Calculated properties

Task: estimate the DFT-HSE06 result for ZnSnF6 in R-3, No. 148 (+3% (0001) biaxial strain, out-of-plane dimension fixed).
Answer: theoretical minimum direct energy gap 6.290 eV

Q: What does r²SCAN+rVV10 give for Tl4TeBr2 in I-42d, No. 122?
A: The number of 6s electrons per thallium atom in filled states is 1.9, the centroid of the occupied Tl 6s PDOS (E_VBM = 0) is -4.72 eV, the number of 6p electrons per thallium atom in filled states is 1.0, the number of 5s electrons per tellurium atom in filled states is 1.7, the centroid of the occupied Te 5s PDOS (E_VBM = 0) is -10.05 eV and the number of 5p electrons per tellurium atom in filled states is 4.4.

Q: What does DFT-r2SCAN give for the (001) surface of Pt4B3 in C2/c (ending in half a plane of B over Pt)?
A: The surface formation energy is 1.4 J m⁻².

Task: estimate the DFT-r2SCAN result for FeAu in P4/mmm, No. 123.
Answer: elastic constant C11 226 GPa, elastic constant C12 119 GPa, elastic constant C13 133 GPa, elastic constant C33 209 GPa, elastic constant C44 68.3 GPa and elastic constant C66 31.6 GPa

Q: What does DFT-r2SCAN give for Ni5Ge2 in P63cm, No. 185?
A: The density of states at the Fermi level is 0.59 per eV per atom.

Task: estimate the r²SCAN+U+rVV10 result for Sr2CrO3Br in P4/nmm.
Answer: specific heat at constant volume at 298 K 0.416 kJ/(kg K)

Q: What does r²SCAN+rVV10 give for Sr2MgSb2 in Cmc21, No. 36?
A: The average on-site harmonic force constant for strontium is 62 N/m, the average on-site harmonic force constant for magnesium is 70 N/m and the average on-site harmonic force constant for antimony is 83 N/m.

Task: estimate the DFT-HSE06 result for GdNi7O12 in Im-3, No. 204.
Answer: theoretical E_g 0.0 eV

Q: What does r²SCAN+rVV10 shifted to the HSE06 gap give for LiNpBr6 in R-3, No. 148?
A: The theoretical absorption edge offset above E_g is 0.12 eV, the photon energy hν at the 10 per micron onset of direct absorption is 2.37 eV, the direct optical absorption coefficient α at λ = 589 nm is 1.2 per μm and the theoretical maximum power conversion efficiency of a 0.5 μm thick solar cell from direct absorption is 20.8 %.

Q: What does r²SCAN+U give for Y2NiPtO6 in P21/c?
A: The magnetic moment on the nickel atom is 1.66 μ_B and the magnetic moment on the platinum atom is 0.05 μ_B.

Task: estimate the the study of a defect in HSE06 (with r²SCAN's lattice and size correction) result for the Al_Hf defect in Hf2TaO2N3 in Cmcm, No. 63.
Answer: HSE06 donor ionization energy 2.21 eV, defect acceptor charge transition level (CTL) relative to E_V from the HSE06 hybrid functional 0.81 eV and ionisation energy of the defect's deepest level with respect to the nearer band edge (HSE06) 0.81 eV

Task: estimate the r²SCAN+rVV10 result for GdI2Cl in C2/m, No. 12.
Answer: ΔE_hull 38 meV/atom, cohesive energy per atom 4.05 eV/atom, theoretical density 4.55 g cm⁻³ and E_form (SOC) -1.910 eV/atom

In the lab, ZnV3O8 (Iba2) shows a volume of 12.44 Å³/atom (diffraction).
Q: What does r²SCAN+U give for ZnV3O8 in Cm?
A: The average volume per atom is 11 Å³/atom.

Q: What does DFT-r2SCAN give for Ni3IrGa4 in I4/mmm, No. 139?
A: The lightness (L*) is 74, the CIELAB a* (+ red, − green) is 0.00, the b* coordinate in CIELAB colour space is 2 and the chroma in the CIE L*a*b* colour space is 2.

Q: What does PET-MAD, by classical dynamics at 300 K give for Rh2Si in Pnma, No. 62 (temperature: 1600)?
A: The linear CTE at 300 K (MD, universal potential) is 10.9 ppm/°C.

Q: What does DFT-r2SCAN give for YGaSn in P3m1?
A: The imaginary dielectric function ε_2 (interband only) at 3 eV is 24 and the imaginary dielectric function ε_2 (interband only) at 5 eV is 7.8.